Computed values

When Y3Cu2 (space group P4/mbm) is calculated with r2SCAN+rVV10, the crystallographic density Dx is 5.64 g/cm3, the energy relative to competing phases is 68 meV per atom, the cohesive energy is 4.38 eV per atom and the DOS(EF) is 1.36 per eV per atom.
When V2Au3N (space group P-3m1) is calculated with DFT (PBEsol), the crystallographic density Dx is 14.33 g/cm3, the energy relative to competing phases is 6 meV per atom and the DOS(EF) is 0.53 per eV per atom.
When orthorhombic SiS2 is calculated with vdW-DF2, the lattice parameter along the a axis is 5.612 Å, the b-axis length is 9.927 Å and the lattice parameter c is 5.702 Å. In the lab, it shows a = 5.564 Å (structure determination, on the paper's own axes).
We ran r2SCAN+rVV10 on a (310)-oriented V4Pd surface (space group I4/m) and found that its E_vac − EF is 3.93 eV.
When Na-site Mg in NaLuS2 (space group R-3m) (in the growth that favours it most) is calculated with r2SCAN with HSE06 band edges (remark: further charges may be stable), the formation energy at the VBM for charge state +1 is -2.39 eV and the formation energy at the VBM for charge state 0 is 0.84 eV.
We ran DFT (r2SCAN) on CaScHfIr2 (space group I-4m2) and found that its ε′(633 nm) is 6.0 and its ε2 at 633 nm is 18.
We ran r2SCAN+rVV10 on Al (001) bonded to SiC (110) (zinc blende type) (remark: this method failed its lab check) and found that its ideal work of separation (W_sep) is 2.60 J/m2, its effective work of adhesion min(W_sep, 2γ_metal) is 2.39 J/m2 and its θc is 0 °. Measurements on Al on SiC find a work of adhesion of 1.45 J/m² (1373 K, liquid metal).
When orthorhombic GeAsSe (001) on tetragonal HgCdTe2 (100) [zincblende (110)] is calculated with r2SCAN+rVV10 with HSE06 band edges, the valence band step from the substrate to the film is -0.86 eV and the conduction band step from the substrate to the film is 0.98 eV.
We ran DFT (PBEsol) on FePdB2 (space group Imma) (spins alternating (110) planes) and found that its density of electronic states g(E) within roughly 0.4 eV on either side of the Fermi level is 0.549 states/eV per atom, its largest local spin magnetic moment μ_spin is 0.806 Bohr magnetons and its ΔE relative to the FM-initialized calculation is 8.98 meV per Fe atom.
When InGa2N3 (space group Cc) (at 300 K) is calculated with DFT (r2SCAN), the frequency at which the normalised accumulated lattice thermal conductivity reaches 50% is 78 1/cm and the frequency at which the normalised accumulated lattice thermal conductivity reaches 90% is 198 1/cm.
When La2Sc4Sn3O2 (space group I4/mmm) is calculated with DFT (r2SCAN), the m(La) is 0.12 Bohr magnetons and the m(Sc) is 0.07 Bohr magnetons.
We ran rev-vdW-DF2 on 1T-TaSe2 (-1% uniaxial strain along [1-100]) (remark: without LO-TO splitting) and found that its highest Γ-point phonon frequency is 262 1/cm.
When orthorhombic BaSi2 is calculated with HSE06+SOC, the intrinsic a-axis thermopower at 600 K is 610 uV/K, the intrinsic a-axis thermopower at 900 K is 396 uV/K, the thermoelectric power of the undoped crystal parallel to the b axis at 600 K is -386 uV/K, the thermoelectric power of the undoped crystal parallel to the b axis at 900 K is -463 uV/K, the Seebeck coefficient Sc of the undoped material at 600 K is -238 uV/K and the Seebeck coefficient Sc of the undoped material at 900 K is -289 uV/K.
When GdSeF (space group P4/nmm) is calculated with DFT (r2SCAN), the Weiss temperature is -0.11 K.
We ran TM on Fe6RuIr (space group P-3m1) (2 + 2 superlattice) and found that its density of electronic states g(E) within roughly 0.4 eV on either side of the Fermi level is 1.233 states/eV per atom.
When VSb2 (space group I4/mcm) (-3% biaxial strain in the (110) plane, other dimensions held) is calculated with hybrid DFT (HSE06) (remark: without LO-TO splitting), the highest Γ-point phonon frequency is 306 1/cm.
We ran mBEEF on a neutral vacant Ga site in MnGaAl (space group P4_2/mmc) (24-atom cell) and found that its density of electronic states g(E) within roughly 0.4 eV on either side of the Fermi level is 0.493 states/eV per atom, its spin polarization P close to the Fermi level is -28.94 %, its net spin magnetic moment per cell is 18.4 Bohr magnetons and its largest local spin magnetic moment μ_spin is 2.865 Bohr magnetons.
When Si3P4 (space group P6_3/m) is calculated with DFT (PBEsol), the lowest zone-centre optic mode frequency (negative when imaginary) is -163.5 1/cm.
When Sc4SeS3 (space group P63/mmc) is calculated with DFT (r2SCAN), the ε′(633 nm) is -8.5 and the ε2 at 633 nm is 4.1.
We ran r2SCAN+rVV10 with HSE06 band edges on antisite P on the In sublattice in Ba3In2P4 (space group C2/c) (in the growth that favours it most) and found that its formation energy at the VBM for charge state +2 is 0.01 eV, its formation energy at the VBM for charge state +1 is 0.68 eV, its formation energy at the VBM for charge state 0 is 1.08 eV, its formation energy at the VBM for charge state -1 is 2.63 eV and its formation energy at the VBM for charge state -2 is 3.83 eV.
We ran DFT (r2SCAN) on a random substitutional alloy of Mn0.25Ga0.75Pd2 (space group Pnma) and found that its formation energy is -0.58 eV per atom.
We ran HSE06+SOC on InAs0.3125P0.6875/InAs0.5P0.5 on InP(001) and found that its conduction band step from the first layer to the second layer is -0.081 eV, its valence band step from the second layer to the first layer is -0.105 eV, its theoretical band gap Eg of the first layer is 1.020 eV and its theoretical band gap Eg of the second layer is 0.834 eV.
We ran rev-vdW-DF2 on A15 Ta3Au and found that its average volume per atom is 17.7 A^3/atom. When it is measured, the volume is 17.78 Å³/atom (diffraction).
When Ni-site Pt in ZrNiB4 (space group Cmmm) (1 in 4) is calculated with r2SCAN+rVV10, the density of electronic states g(E) within roughly 0.4 eV on either side of the Fermi level is 0.280 states/eV per atom.